K₃SeF (Pm-3m, no. 221), on the lattice of K3TeF
functional: DFT (PBEsol)
hole effective mass (harmonic mean over directions): 0.850 m_0
Hill-averaged shear modulus G_H: 12.55 GPa
VRH Young's modulus: 29.97 GPa
C11: 38.66 GPa
C12: 5.15 GPa

V₄SiC₂ (Cmcm, no. 63)
functional: DFT (r2SCAN)
plasma energy ħω_p: 2.57 eV
rms Fermi velocity ⟨v_F²⟩^(1/2): 2.27 ×10⁵ m/s
ρ_0λ product: 18.2 ×10⁻¹⁶ Ω m²
minimum plasma energy ħω_p: 2.47 eV
maximum plasma frequency: 2.69 eV
figure of merit ρλ along the optimal transport axis: 16.4 ×10⁻¹⁶ Ω m²

Rb2Os3TaO12 (R-3m)
functional: DFT (r2SCAN)
computed band-gap energy: 0.17 eV

MgBaAsF (P4/nmm, no. 129), V_Mg
functional: r2SCAN with HSE06 band edges
remark: further charges may be stable
zero-phonon line (ZPL) for electron capture at q = -1: 1.45 eV

Li2MgSnTe4 (I-4)
functional: WC
bulk modulus: 25 GPa

Pd2P2O7 (C2/c), electrons
functional: HSE06+SOC
Seebeck coefficient at 600 K and a carrier concentration of 1e+18 cm⁻³: -717 uV/K
Seebeck coefficient at 600 K and a carrier concentration of 1e+19 cm⁻³: -519 uV/K
Seebeck coefficient at 600 K and a carrier concentration of 1e+20 cm⁻³: -324 uV/K
Seebeck coefficient at 600 K and a carrier concentration of 1e+21 cm⁻³: -147 uV/K

In₂PtPd (Fm-3m, no. 225)
functional: DFT (r2SCAN)
G: 31.6 GPa
modulus of elasticity in tension: 88.6 GPa
Poisson's ratio σ: 0.40
mass density: 12.6 g/cc
bulk modulus (K): 148 GPa
universal anisotropy index A^U: 2.6

PbV₃ (Cmcm, no. 63)
functional: optB88-vdW
atomic volume: 16.9 Å³/atom
experiment: PbV3 (Pm-3n): volume 15.04 Å³/atom (diffraction)

Ba₂Sr₃CaB₄O₁₂ (P2/m, no. 10)
functional: r2SCAN+U ΔSCF, scaled to measurement
estimated lowest 4f→5d absorption energy of Ce³⁺: 2.94 eV

Nb₂BaO₆ (Pbam, no. 55), holes
functional: r2SCAN+SOC
Seebeck coefficient at 600 K and a carrier concentration of 1e+18 cm⁻³: 762 uV/K
Seebeck coefficient at 600 K and a carrier concentration of 1e+19 cm⁻³: 564 uV/K
Seebeck coefficient at 600 K and a carrier concentration of 1e+20 cm⁻³: 367 uV/K
Seebeck coefficient at 600 K and a carrier concentration of 1e+21 cm⁻³: 178 uV/K

NiAgCl₂F₃ (C2/c, no. 15)
functional: r2SCAN+U
density-of-states mass of conduction electrons: 4.8 m_0
conduction-band effective DOS at room temperature: 2.6e+20 cm^-3
energy of the next same-spin conduction band above the lowest conduction band: 0.00 eV
hole effective mass: 2.2 m_0
density-of-states mass m_d* for holes: 2.8 m_0
valence band effective density of states N_v at room temperature: 1.2e+20 cm^-3

TlHg2MoF6 (Immm)
functional: hybrid DFT (HSE06)
computed band-gap energy: 1.64 eV

aragonite-type PrBO₃
functional: hybrid DFT (HSE06)
ε_inf: 3.39
optical refractive index: 1.84
Δn: 0.095
R (below E_g): 0.088
α_el: 6.37 Å³ per formula unit

IrMn₂Hf₃ (P4/mmm, no. 123)
functional: DFT (r2SCAN)
mass density: 14.3 g/cc

Sn₂Ga₃RuY₃ (P-62m, no. 189)
functional: DFT (r2SCAN)
Y 4d contribution to N(E_F) in states per eV per Y atom: 0.39
Ru 4d contribution to N(E_F) in states per eV per Ru atom: 0.32
Ga 4s contribution to N(E_F) in states per eV per Ga atom: 0.034
Ga 4p contribution to N(E_F) in states per eV per Ga atom: 0.17
Sn 5s contribution to N(E_F) in states per eV per Sn atom: 0.004
Sn 5p contribution to N(E_F) in states per eV per Sn atom: 0.18

C₁₂H₂₃NO₄ (Cc, no. 9)
functional: r2SCAN+rVV10
m_h at 10° to the (001) plane normal: 16 m_0
hole mass along the b-axis: 33 m_0

AuAsO₂ (C2, no. 5)
functional: r2SCAN+rVV10
K/μ: 2.23
longitudinal sound velocity: 3.06 km s⁻¹
speed of sound (transverse waves): 1.62 km s⁻¹
Debye velocity: 1.81 km s⁻¹
Θ_D: 209 K
κ_min: 0.53 W m⁻¹ K⁻¹

AlAsSb (Sb content 18.75%)/Al₀.₈₁₂₅Ga₀.₁₈₇₅As₀.₅Sb₀.₅ heterojunction, pseudomorphic on InP(001)
functional: HSE06+SOC
conduction band discontinuity ΔE_c (positive if higher in the second layer): 0.338 eV
valence band discontinuity ΔE_v (positive if higher in the first layer): -0.264 eV
computed E_g(first layer): 1.491 eV
computed E_g(second layer): 1.565 eV

CrAg₃O₄Cl (P4/nmm, no. 129), holes
functional: r2SCAN+SOC
remark: The undoped crystal's own electrons and holes change the coefficient by 10 μV/K or more up to 10¹⁸ per cm³ at 900 K, and the second set's often at heavier doping and lower temperature too. Those values hang on the gap, and on giving electrons and holes the same relaxation time. r2SCAN usually makes a gap too narrow. HSE06 gives these bands a gap of 2.25 eV
Seebeck coefficient at 900 K and a carrier concentration of 1e+18 cm⁻³: 739 uV/K
Seebeck coefficient at 900 K and a carrier concentration of 1e+19 cm⁻³: 576 uV/K
Seebeck coefficient at 900 K and a carrier concentration of 1e+20 cm⁻³: 378 uV/K
Seebeck coefficient at 900 K and a carrier concentration of 1e+21 cm⁻³: 180 uV/K

CsSnBrF2 (Cm)
functional: r2SCAN+rVV10
Cs 5p PDOS per atom integrated over occupied states: 6.0
occupied Cs 5p band center relative to the valence band maximum: -6.70 eV
Sn 5s PDOS per atom integrated over occupied states: 1.7
occupied Sn 5s band center relative to the valence band maximum: -3.35 eV
Sn 5p PDOS per atom integrated over occupied states: 1.0
occupied Sn 5p band center relative to the valence band maximum: -2.66 eV

SrMgCu2Hg2 (P-3m1)
functional: hybrid DFT (HSE06)
minimum optical phonon frequency ω_min at the Γ point (imaginary modes negative): 48.11 1/cm

C18H14O3 (P-1)
functional: r2SCAN+rVV10
average Bader charge of C: 0.15 e
average Bader charge of H: 0.05 e
average Bader charge of O: -1.16 e

C13H14BrNO (P21)
functional: hybrid DFT (HSE06)
computed smallest direct gap: 4.33 eV
computed energy gap including spin-orbit interaction: 4.33 eV

Al₃CuO₆ (P-3m1, no. 164)
functional: DFT (r2SCAN)
mass density: 4.34 g/cc
ΔE vs. competing phases: 99 meV per atom
cohesion energy: 5.71 eV atom⁻¹

BaPtGaSnGe (Amm2), 2 + 2 superlattice
functional: hybrid DFT (HSE06)
computed band-gap energy: 0.00 eV

Au₅SbS₄ (P-1, no. 2)
functional: r2SCAN+rVV10
atomic volume: 22.5 Å³/atom

Sm(SeO3)Cl (Pnma), S on Cl's site, in equilibrium with the phases into which the crystal would decompose
functional: r2SCAN with HSE06 band edges
defect formation enthalpy with the Fermi energy at midgap: 3.94 eV

Zn₆SeTe₃S₂ (C2, no. 5)
functional: DFT (PBEsol)
enthalpy of formation: -0.30 eV atom⁻¹

LiBO₂ (Cc, no. 9)
functional: DFT (r2SCAN)
mass density: 2.89 g/cc
ΔE vs. competing phases: -25 meV per atom
cohesion energy: 5.92 eV atom⁻¹
experiment: LiBO2 (P21/c): density 2.18 g/cm³

Au₄CaSi₂ (Cmmm, no. 65), (001) slab, terminated by half a plane of CaAu₂, with Au₂Si₂ beneath
functional: DFT (r2SCAN)
vacuum work function: 3.87 eV

WFr₃AsSe₃ (Pnma, no. 62), (021) slab
functional: DFT (r2SCAN)
surface energy γ: 0.19 J m-2

RhPt₃ (Pm-3m, no. 221), at 4 GPa
functional: HSE12s+SOC
minimum optical phonon frequency ω_min at the Γ point (imaginary modes negative): 135.7 1/cm